Simulation summary

We ran HSE06+SOC on TeSe₂ in P3̄m1 and found that its undoped Seebeck coefficient (a, 300 K) is -122 μV/K, its undoped Seebeck coefficient (a, 600 K) is -38 μV/K, its undoped Seebeck coefficient (a, 900 K) is -17 μV/K, its undoped Seebeck coefficient (c, 300 K) is -35 μV/K, its undoped Seebeck coefficient (c, 600 K) is 39 μV/K and its undoped Seebeck coefficient (c, 900 K) is 74 μV/K.
We ran HSE06 on Ag₃InCl₈ in C2/m and found that its calculated band gap is 0.00 eV.
We ran r²SCAN on Sr₂HfAlO₆ in Fm3̄m (remark: without LO-TO splitting) and found that its highest zone-center phonon is 813 cm-1.
We ran r2SCAN+SOC on SrSnB2S6 in R-3 and found that its valence spin splitting is 0.00 meV, its valence spin splitting coefficient α is 0.00 eV Å, its conduction spin splitting is 0.00 meV and its conduction spin splitting coefficient α is 0.00 eV Å.
We ran HSE06 on substitutional tin on the indium site (Sn_In) in LaInGeS₄ in P2₁ and found that its transition level above valence band (+1/-1) is 1.44 eV and its transition level below conduction band (+1/-1) is 0.73 eV.
We ran GGA-PBEsol on Si in Pm-3m and found that its volume is 16.0 Å³/atom. In experiments on Si (Fd-3m), the volume is 20.02 Å³/atom (diffraction).
When C5H7NO5S in P21/c is calculated with r2SCAN+rVV10, the field gradient Vzz (N) is 2.59 ×10²¹ V/m², the field gradient's asymmetry (N) is 0.79, the quadrupole coupling size (N) is 1.28 MHz, the highest NQR line (N) is 1.21 MHz, the field gradient Vzz (S) is 4.80 ×10²¹ V/m² and the field gradient's asymmetry (S) is 0.45.
We ran r2SCAN+rVV10 shifted to the HSE06 gap on Sr2SnSe4 in P21/m and found that its refractive index at long wavelengths is 2.40, its electronic permittivity is 5.76, its refractive index at 589 nm is 2.61, its birefringence at long wavelengths is 0.034, its birefringence at 589 nm is 0.120 and its onset of direct absorption at 1 per μm is 2.25 eV.
When Ca₃PBr₃ in Pm3̄m (-1% uniaxial deformation along [001]) is calculated with HSEsol, the calculated band gap is 2.46 eV.
We ran r2SCAN+rVV10 shifted to the HSE06 gap on silver(II) nitrate in P2₁/c and found that its refractive index at 589 nm (at 30° from a) is 2.16, its refractive index at 589 nm (along b) is 2.38 and its refractive index at 589 nm (at 11° from c) is 2.62.
We ran r²SCAN on LiYAuGa in F4̄3m and found that its volume is 18.2 Å³/atom.
When Ta₂Ni₁₂Si₇ in P3̄ is calculated with HSE06 (remark: doubtful: it includes the strain energy of another functional's geometry), the formation energy is -0.54 eV/atom.
When Sn substituting for In (next to 1 N) in In3AlN2As2 in Cm (1 in 12) is calculated with r²SCAN, the lattice constant a is 14.29 Å, the lattice constant b is 3.724 Å, the lattice constant c is 6.676 Å, the mean distance from the doped site to its nearest neighbour is 2.107 Å and the change in volume per atom is 0.422 %.
When aluminum telluride in P6₁ is calculated with r²SCAN, the magnetic moment is 0.00 μB/atom.
We ran r2SCAN+SOC on Pt₂CoGa in I4/mmm and found that its spin magnetisation is 0.46 T.
We ran r2SCAN+U on KCo(CO3)2 in R-3 and found that its density is 3.16 g/cm³.
When the thiospinel CuV₂S₄ (111) surface (outermost layer half a plane of V, subsurface Cu) is calculated with r²SCAN, the surface energy is 0.81 J/m2.
When NbGa₃ in I4/mmm is calculated with HSE06+SOC, the undoped conductivity over relaxation time (300 K) is 83 ×10¹⁸ per Ω m s, the undoped conductivity over relaxation time (600 K) is 86 ×10¹⁸ per Ω m s and the undoped conductivity over relaxation time (900 K) is 89 ×10¹⁸ per Ω m s.
When TiAl(101) on zircon-type YPO₄(100) is calculated with r2SCAN+rVV10 with HSE06 band edges, the electron barrier is 3.02 eV.
When Ba₄RhTeI₂ in P2/m is calculated with r2SCAN+rVV10, the states at Fermi level with spin-orbit coupling is 0.48 per eV per atom.
When Sr₁₆Ti₁₂O₃₉ in P1 is calculated with r2SCAN+U, the bulk modulus is 148 GPa.
When ThCr2Si2-type TlCo2S2 in I4/mmm is calculated with r²SCAN, the interband ε2 (0.5 eV) is 0.62, the interband ε2 (0.75 eV) is 1.3, the interband ε2 (1 eV) is 5.4, the interband ε2 (1.25 eV) is 6.2, the interband ε2 (1.5 eV) is 5.3 and the interband ε2 (2 eV) is 12.
We ran PET-OMat-S (machine-learned potential) on Ti5TaCo6 in Cmmm (remark: without LO-TO splitting) and found that its highest zone-center phonon is 304 cm-1.
We ran r2SCAN+rVV10 on Rb2Sc2Sb2S in I4/mmm and found that its absorption of a small sphere in water (400 to 700 nm) is 14 μm²/μm³ and its absorption of a small sphere in water (700 to 1350 nm) is 4.0 μm²/μm³.